Simulation summary

| Formula | Space group | System | observed | Theory | Remark | Result |
|---|---|---|---|---|---|---|
| ScLu15O24 | C2, monoclinic | - | - | DFT (r2SCAN) | - | constant-volume specific heat capacity at 298 K 0.263 J g⁻¹ K⁻¹ |
| In3Cu2NiZr2Hf | Amm2, orthorhombic | - | - | DFT (r2SCAN) | metallic, and in good metals electrons carry most of the heat | Pugh's ductility index (B/G) 1.94; longitudinal speed of sound 4.87 km s⁻¹; transverse sound velocity 2.69 km s⁻¹; Debye-averaged speed of sound 3.00 km s⁻¹; T_Debye 341 K; minimum phonon thermal conductivity 0.83 W/mK |
| Sr3YB3O9 | R-3, rhombohedral | - | - | hybrid DFT (HSE06) | - | theoretical smallest direct gap 6.47 eV |
| Ga2Nb3ZrC2 | P3m1, trigonal | neutral vacant Zr site, Zr-rich | - | DFT (r2SCAN) | - | formation energy 4.22 eV |
| (001)-oriented ordered Sr0.5Ca1.5Sn surface | Pmc21, orthorhombic | Ca termination above Ca and Sn, from the bulk band edges | - | hybrid DFT (HSE06) | - | CBM depth below vacuum 2.12 eV |
| Pt3Na2O8 | C2/m, monoclinic | - | - | DFT (r2SCAN) | - | formation energy from the elements -0.89 eV atom⁻¹ |
| BiCd2I | I-42d, tetragonal | - | - | r2SCAN+rVV10 shifted to the HSE06 gap | - | theoretical E_onset − E_g 0.10 eV; energy at which direct absorption first reaches 10 per micrometre 1.91 eV; direct-transition absorption coefficient α(589 nm) 17 per μm; ideal solar conversion efficiency of a 0.5 micron thick PV cell without phonon-assisted absorption 15.8 % |
| Cr2CeCsO8 | C2/m, monoclinic | - | - | r2SCAN+U | - | electron m* (∥ b) 2.0 m0; m_e* at 2° from the (100) plane normal 2.3 m0; electron m* at 2° relative to the c axis 8.6 m0 |
| InCdSbTe | R3m, rhombohedral | - | - | DFT (r2SCAN) | - | average volume per atom 35.3 Å^3/atom |
| Sn5GeTe7 | C2/m, monoclinic | - | - | r2SCAN+rVV10 | - | average Bader volume of Sn 24.6 Å³; average Bader volume of Ge 23.6 Å³; average Bader volume of Te 37.6 Å³ |
| orthorhombic Pb3O4(100)/zinc-blende AlSb(110) stack | - | - | - | r2SCAN+rVV10 | - | work of separation W_sep 1.64 J m-2; d_min (film–substrate) 1.73 Å; dipole-induced potential shift at the interface 0.211 eV |
| H4CuBO4Cl | P4/n, tetragonal | neutral vacant B site, supercell size: 44 atoms, reference: pure elements | - | hybrid DFT (HSE06) | doubtful: it includes the strain energy of another functional's geometry | formation energy 12.30 eV |
| (001)-oriented scheelite-type VHoO4 surface | - | 11.1 Å thick film | - | DFT-PBEsol | - | maximum site-projected spin moment 3.877 μ_B |
| Tl2InGaTe4 | I-42m | - | Tl2InGaTe4 (alloy, I4/mcm): band gap = 0.88 eV (photocurrent spectrum) | hybrid DFT (HSE06) | - | theoretical E_gap 0.93 eV |
| AmNa5O6 | C2/m, monoclinic | - | - | DFT (r2SCAN) | - | C11 115 GPa; C12 37.2 GPa; C13 29.7 GPa; C22 124 GPa; C23 25.2 GPa; C33 125 GPa |
| Ce3Sb2N2 | C2/m, monoclinic | - | - | DFT (r2SCAN) | - | number of electrons in occupied 5p states per Sb atom 3.5; centre of gravity of the occupied Sb 5p states with respect to the top of the valence band -1.80 eV; number of electrons in occupied 2p states per N atom 3.7; centre of gravity of the occupied N 2p states with respect to the top of the valence band -2.97 eV |